VO2(M2) (C2/m); r2SCAN+U; bulk modulus: 209 GPa [measured: VO2 (C2/m): bulk modulus = 129.1 GPa (nanostructure, X-ray diffraction in a diamond anvil cell)]